Calculated properties

S5SnY5 in C2/m
functional: r2SCAN+rVV10
spectral reflectance R(λ) at 450 nm: 22 %
spectral reflectance R(λ) at 550 nm: 24 %
spectral reflectance R(λ) at 633 nm: 28 %
spectral reflectance R(λ) at 650 nm: 28 %

Bi2S3 in R-3c, +0.8% uniaxial strain along [0001]
functional: r²SCAN
lowest zone-centre optic mode frequency (negative when imaginary): 38.23 cm-1

Li2Mg3NpS6 in C2/m
functional: r2SCAN shifted to the HSE06 gap
photon energy at which the direct absorption coefficient reaches 1 μm⁻¹: 3.02 eV
theoretical absorption onset relative to the band gap: 0.12 eV
photon energy at which the direct absorption coefficient reaches 10 μm⁻¹: 3.62 eV
589 nm absorption coefficient due to k-conserving transitions: 0.00 per μm
ideal PCE at 0.5 μm absorber thickness (direct transitions only): 3.9 %

C8Sr in P6/mmm
functional: r²SCAN
bulk modulus B: 147 GPa

Cu3O3Sc in P2/c
functional: PET-MAD, harmonic, on a structure that the potential relaxed and DFT didn't
lowest Γ-point optical phonon frequency from a machine-learned potential (negative if imaginary): 14 cm-1
MLIP highest zone-center phonon frequency without the non-analytical correction: 734 cm-1
lowest phonon frequency at cell-doubling wavevectors from a machine-learning potential (negative if imaginary): 7 cm-1
MLIP minimum phonon frequency ω_min (negative if imaginary, otherwise 0): 0 cm-1
upper limit of the phonon spectrum predicted by an ML potential: 734 cm-1
average phonon frequency from a machine-learning interatomic potential: 293 cm-1

Fe4MoTa in P-3m1
functional: r²SCAN
C11: 355 GPa
C12: 127 GPa
C13: 117 GPa
C33: 352 GPa
C44: 90.7 GPa
C14: 9.3 GPa

LiCmTiO4 in P4/nmm
functional: HSE
theoretical minimum direct energy gap: 3.34 eV
bandgap calculated with spin–orbit coupling (SOC): 3.02 eV

C12H10Br2CdN4S2 in C2/c
functional: r2SCAN+rVV10 shifted to the HSE06 gap
static index of refraction (electronic only): 1.96
high-frequency dielectric constant: 3.83
n(589 nm): 2.08
birefringence in the long-wavelength limit: 0.354
Δn(589 nm): 0.440
photon energy at which the direct absorption coefficient reaches 1 μm⁻¹: 2.24 eV

Fr2PuCl6 in P-3m1
functional: r2SCAN+rVV10
density-of-states mass of conduction electrons: 12 mₑ
effective density of states in the conduction band at 300 K: 1e+21 cm⁻³
splitting between the lowest CB and the next like-spin CB: 0.15 eV
energy offset to the CBM of the other spin channel: 1.07 eV
m_h*: 13 mₑ
valence band DOS mass: 11 mₑ

Ge7Si in Cm, +1.5% uniaxial strain along [100]
functional: rSCAN
cell volume per atom: 23 Å^3/atom

ScGaAl2N4 in Pm, Pm order with 46% unlike pairs
functional: GW (G₀W₀@HSE06)
theoretical bandgap: 5.0 eV

Cu2Rb2Se4U in C2/m
functional: r2SCAN+rVV10
magnetization M: 0.0 Bohr magnetons per atom

Ba2C6CaN6O6 in R-3, V_O defect
functional: r2SCAN with HSE06 band edges
remark: further charges may be stable
(1-/2-) thermodynamic transition level above the valence band edge: 6.02 eV
(1-/2-) thermodynamic transition level below the conduction band edge: 0.01 eV

La2SnS5 in Pbam, electrons
functional: r2SCAN + SOC
remark: The undoped crystal's own electrons and holes change the coefficient by 10 μV/K or more up to 10¹⁹ per cm³ at 600 K and up to 10¹⁹ at 900 K, and the second set's often at heavier doping and lower temperature too. Those values hang on the gap, and on giving electrons and holes the same relaxation time. r2SCAN usually makes a gap too narrow. HSE06 gives these bands a gap of 0.60 eV
thermopower at 600 K for a doping level of 1e+18 cm⁻³: -117 uV/K
thermopower at 600 K for a doping level of 1e+19 cm⁻³: -173 uV/K
thermopower at 600 K for a doping level of 1e+20 cm⁻³: -81 uV/K

BaIPb in R-3m
functional: r2SCAN+D3(BJ)
lattice constant a: 4.959 Å
lattice constant c: 36.97 Å
mass density: 5.966 g/cm3
average nearest-neighbor distance: 3.317 Å

PtTa7 in I4/mmm, under uniaxial strain of -1.5% in the [100] direction, other dimensions fixed
functional: GGA-PBEsol
lowest zone-centre optic mode frequency (negative when imaginary): 106.5 cm-1

CCsFO3Pb in P-6m2
functional: r²SCAN
cell volume per atom: 18 Å^3/atom
experiment: volume 18.35 Å³/atom (293 K, diffraction)

BaCoO6Rh in P1
functional: r2SCAN + SOC
MAE per unit volume: 2.13 MJ/m³
magnetocrystalline energy: 0.84 meV per magnetic atom

Ag2Sc in I4/mmm
functional: MACE-MPA-0 (a learned potential that was trained on PBE), at its own relaxed structure and not DFT's
cell volume per atom: 19 Å^3/atom

SrMnO3 (100) covered by YMg (100)
functional: r2SCAN+rVV10 with HSE06 band edges
remark: this method failed a lab check: a barrier's change between two metals on one substrate
n-type Schottky barrier: 0.00 eV
p-type Schottky barrier: 1.95 eV

O2SbTl in P2/c
functional: r2SCAN with the gap of HSE06, with independent particles
film extinction coefficient at 248 nm: 1.58
optical constant n of the film at a wavelength of 248 nm: 2.59

LaCoBN in P4/nmm
functional: r²SCAN
remark: metallic, and in good metals electrons carry most of the heat
Wiedemann–Franz estimate of κ_e at T = 300 K: 23 W/m-K
Pugh's ratio B/G: 2.19
compressional wave velocity: 6.18 km/s
shear sound velocity: 3.29 km/s
average elastic wave velocity v_m: 3.67 km/s
θ_D: 468 K
lower limit of lattice thermal conductivity: 1.3 W/m-K

Zr2CrZn16 in R3m
functional: r²SCAN
μ_0M: 0.18 T
spin polarization at the Fermi level: 14 %

Co3Ir in C2/m
functional: r²SCAN
mass density: 12.91 g/cm3
cohesive energy E_c: 5.29 eV atom⁻¹
density of states at the Fermi level: 0.78 per eV per atom

NiAs (10-11)/As2Te3 (201), coincidence cell 2
functional: r2SCAN+rVV10
remark: this method failed a lab check: work of separation
work of separation: 0.492 J/m²

Nb2FeRuAs2 in Pm
functional: r²SCAN
theoretical bandgap: 0.6 eV

beta-GaS in P63/mmc, C substituting for Ga, 6.25% C
functional: r2SCAN+D3(BJ)
lattice constant a: 3.559 Å
lattice constant c: 15.32 Å
average nearest-neighbor distance at the 4-coordinate dopant site: 1.986 Å
lattice volume change on a per-atom basis: -2.342 %

AsSiTa in P4/nmm
functional: vdW-DF-cx
mass density: 9.86 g/cm3
energy relative to competing phases: -41 meV atom⁻¹
density of states at the Fermi level: 0.25 per eV per atom

ordered Cs0.5Rb0.5Te in Pmc2_1, (001) biaxial strain, ε = +2%
functional: HSE
lowest zone-centre optic mode frequency (negative when imaginary): 26.24 cm-1

AgHgAt2 in P-1
functional: r2SCAN+rVV10
number of electrons in occupied 4d states per Ag atom: 9.9
centroid of the occupied Ag 4d PDOS (E_VBM = 0): -3.46 eV
number of electrons in occupied 5d states per Hg atom: 10
centroid of the occupied Hg 5d PDOS (E_VBM = 0): -6.47 eV
number of electrons in occupied 6p states per At atom: 5.4
centroid of the occupied At 6p PDOS (E_VBM = 0): -2.01 eV

CdI6Pb2 in P-31m, (0001) biaxial strain, ε = -1.5%
functional: HSE06+D3
lowest zone-centre optic mode frequency (negative when imaginary): 16.98 cm-1

CaIr2O6 in P-31m
functional: r²SCAN
hull distance: 15 meV atom⁻¹
cohesive energy E_c: 5.11 eV atom⁻¹
mass density: 7.46 g/cm3
E_form (SOC): -1.428 eV atom⁻¹